| compound | space group | case | theory | result | measured |
|---|---|---|---|---|---|
| AuInSn$_2$ | P4mm | - | r2SCAN | cell length a 3.452 Å; lattice parameter c 8.012 Å; volumetric mass density 9.552 g/cc; average nearest-neighbour interatomic distance 3.062 Å | - |
| InAu$_2$Sb | Amm2 | - | r2SCAN | cell length a 4.038 Å; lattice constant b 4.009 Å; lattice parameter c 10.83 Å; volumetric mass density 11.94 g/cc; average nearest-neighbour interatomic distance 2.807 Å; average nearest-neighbor distance around Sb (CN = 5) 2.867 Å | - |
| CdPo | F-43m | point defect Li$_{Cd}$, substituted fraction x = 1/16 | r2SCAN | cell length a 6.722 Å; ⟨d⟩ from the doped site to its 4 NNs 2.807 Å; per-atom volume change ΔV/V$_0$ -1.331 % | - |
| Sr$_6$ZrO$_8$ | Fm-3m | under an applied pressure of 6 GPa | r2SCAN | cell length a 9.972 Å; volumetric mass density 4.989 g/cc; average nearest-neighbour interatomic distance 2.321 Å; d$_{min}$(O–first shell) 2.125 Å; largest O–ligand distance in the first coordination shell 2.493 Å; dilatation ΔV/V -5.523 % | - |
| HfCu$_2$ | P6/mmm | +2.25% equibiaxial strain in (0001) | r2SCAN | cell length a 4.319 Å; lattice parameter c 2.797 Å; volumetric mass density 11.23 g/cc; average nearest-neighbour interatomic distance 2.595 Å; d$_{min}$(Cu–first shell) 2.494 Å; largest Cu–ligand distance in the first coordination shell 2.494 Å | - |
| ScAl$_2$N$_3$ | P-6m2 | - | r2SCAN | cell length a 3.469 Å; lattice parameter c 12.72 Å | - |
| HfZr$_2$VN$_4$ | Cm | uniaxial [100] strain of +1.5% | PBEsol | cell length a 5.540 Å; lattice constant b 3.145 Å; lattice parameter c 10.27 Å; volumetric mass density 8.837 g/cc; average nearest-neighbour interatomic distance 2.199 Å; d$_{min}$(N–first shell) 2.123 Å | - |
| Y$_5$Sb$_3$ | P6$_3$/mcm | - | r2SCAN | cell length a 8.979 Å; lattice parameter c 6.337 Å | a = 8.889, c = 6.326 Å (powder X-ray diffraction) |
| rock-salt YN | Fm-3m | Se substituting for N, 1 in 27 | r2SCAN | cell length a 4.930 Å; ⟨d⟩ from the doped site to its 6 NNs 2.660 Å; per-atom volume change ΔV/V$_0$ 2.084 % | - |
| W$_2$VS$_3$Se$_3$ | Cm | - | r²SCAN+D3(BJ) | cell length a 15.50 Å; lattice constant b 3.243 Å; lattice parameter c 7.348 Å; volumetric mass density 7.302 g/cc; average nearest-neighbour interatomic distance 2.416 Å; lattice parameter β (conventional cell) 112.3 degrees | - |
| rocksalt ZrC | - | - | optB86b-vdW | cell length a 4.694 Å | a = 4.689 Å (NaCl type) |
| PtS | P4$_2$/mmc | - | optB88-vdW | cell length a 3.519 Å; lattice parameter c 6.172 Å | a = 3.47, c = 6.1 Å (cooperite) |
| θ-CuAl$_2$ | - | - | PBE+D3 | cell length a 5.966 Å; lattice parameter c 4.809 Å | a = 6.05 Å (C16) |
| AgCuGa$_2$Se$_2$Te$_2$ | C2 | point defect Sb$_{Te}$, substituted fraction x = 1/10 | r2SCAN | cell length a 8.382 Å; lattice constant b 11.66 Å; lattice parameter c 5.935 Å; ⟨d⟩ from the doped site to its 4 NNs 2.600 Å; per-atom volume change ΔV/V$_0$ -0.093 % | - |
| Co$_4$Al$_2$Si$_3$Ge | Cm | under an applied pressure of 15 GPa | r2SCAN | cell length a 11.24 Å; lattice constant b 3.819 Å; lattice parameter c 6.620 Å; volumetric mass density 6.457 g/cc; average nearest-neighbour interatomic distance 2.245 Å; d$_{min}$(Ge–first shell) 2.241 Å | - |